Computed values

Task: estimate the MACE-MPA-0 (machine-learned potential) result for Nb$_{2}$Ta$_{2}$Co$_{6}$AgIr (R3m) (1/1 superlattice).
Answer: V/N 14 Å³ per atom

Q: What does optB88-vdW give for tetragonal AGS (-3% equibiaxial strain in (001))?
A: The V/N is 22 Å³ per atom.
In experiments on unstrained AgGaS2 (I-42d), the volume is 21.30 Å³/atom (diffraction).